DFT (r2SCAN) predicts that YZn2Ge2 (I4/mmm) has a hyperbolic bandwidth of 0.00 eV, a chroma of 1, a perceptual lightness L* of 81, a redness (a*) of -1, a b* component in CIE L*a*b* color space of 0.00 and a minimum principal-axis plasma energy ħω_p,min of 4.98 eV. r2SCAN+rVV10 gives LiAg2AuTe2 (I4122) a V/N of 23.1 A^3/atom. DFT (r2SCAN) predicts that Al3 B2 O20 P5 (#82) has a V/N of 12.8 A^3/atom. r2SCAN+rVV10 gives TlCuO (P4/nmm) a calculated energy band gap of 0.05 eV. DFT-LDA gives a nanosheet of 1T-titanium(IV) selenide (#164) (layer count 1) a cleavage energy of 0.30 J m-2. r2SCAN+rVV10 predicts that Ba1 Li1 Sb1 (#194) has a conduction-band density of states effective mass of 1.12 mₑ, a lightest principal electron mass of 0.32 mₑ, a m*e along the heaviest axis of 0.84 mₑ, a vertical energy gap from the conduction band edge to the next band up of 0.48 eV, a density of states effective mass of holes mdh of 0.61 mₑ and a mh* along the lightest direction of 0.34 mₑ. DFT (r2SCAN) predicts that Pd1 Y1 Zn1 (#62) has a V/N of 19.4 A^3/atom. PET-OMAD-S (machine-learned potential) predicts that VTaNb2C4 (I-4m2) has a wavenumber of the lowest-lying optical phonon at the Brillouin zone centre (negative if imaginary) of 31.25 1/cm. r2SCAN+rVV10 predicts that As4 Cd1 Ga2 Ge1 (#121) has a ρ of 5.47 g cm⁻³, a ΔE vs. competing phases of 12 meV/atom and a cohesive energy Ec of 3.24 eV per atom. DFT (PBEsol) gives Pt2 Sn3 (#194) a DOS near EF (about ±0.4 eV) of 0.300 states/eV per atom. DFT (PBEsol) predicts that cubic perovskite potassium tantalum oxide (+2.4% (001) biaxial strain) (remark: without LO-TO splitting) has an ω_max(Γ) of 533 1/cm. In experiments on unstrained KTaO3 (Pm-3m), the highest zone-centre phonon is 546 cm⁻¹ (single crystal, 300 K, hyper-Raman scattering). r2SCAN+U predicts that Ca3 Fe1 O6 Rh1 (#167) has a ρ of 4.79 g cm⁻³ and a ΔE vs. competing phases of 10 meV/atom. hybrid DFT (HSE06) predicts that RbBiHgSe3 (Cmcm) has a calculated minimum direct energy gap of 1.84 eV. PET-OMAD-S (machine-learned potential) gives B1 sodium fluoride a Voigt–Reuss–Hill shear modulus of 31.29 GPa, a Hill Young's modulus EH of 76.53 GPa, an elastic constant C11 of 97.92 GPa, an elastic constant C12 of 20.11 GPa, an elastic constant C44 of 27.04 GPa and a maximum phonon frequency at Γ (simulation cell) of 275.3 1/cm. As measured, it has a shear modulus of 31 GPa (polycrystal, 298 K), a Young's modulus of 76 GPa, a C11 of 97 GPa (cubic, single crystal, 298 K), a C12 of 24.2 GPa (single crystal) and a C44 of 28.22 GPa (cubic, single crystal, 300 K). DFT (r2SCAN) gives SrAl4O7 (C2/c) a ρ of 3.25 g cm⁻³, a ΔE vs. competing phases of 12 meV/atom and a cohesive energy Ec of 6.32 eV per atom. In experiments on SrAl4O7 (β, orthorhombic, Cmme), the density is 4.84 g/cm³ (single crystal, X-ray density, phase prepared at high pressure). mBJ gives B1 P1 Se3 (#198) a calculated difference between the lowest direct gap and the fundamental band gap in mBJ of 0.00 eV.